First-principles data

r²SCAN predicts that cubic TlS (Fm-3m, cubic) has a volume of 24.3 Å³ per atom. In experiments on TlS (I4/mcm), the volume is 25.76 Å³/atom (diffraction).

r2SCAN+rVV10 gives trigonal Ga3Mo4Se10S (P3, trigonal) a volume of 22.2 Å³ per atom.

r2SCAN+rVV10 predicts that monoclinic Na2U2HfSe6 (C2/m, monoclinic) has a volume of 27.1 Å³ per atom.

r²SCAN predicts that tetragonal Ag3Cd3In (I4mm, tetragonal) has a volume of 19.6 Å³ per atom.

SCAN+rVV10 gives trigonal Sb4Te3SeBr4 (P3m1, trigonal) a volume of 32.3 Å³ per atom.

r²SCAN predicts that Ti2InN (P63/mmc) has a volume of 14.4 Å³ per atom.

HSE06 gives BeZnHg3Te5 (Pm) a volume of 31.4 Å³ per atom.

PBEsol+D3(BJ) gives α-AgAlO2 a volume of 10.8 Å³ per atom. As measured, AgAlO2 (P63/mmc) has a volume of 11.09 Å³/atom (diffraction).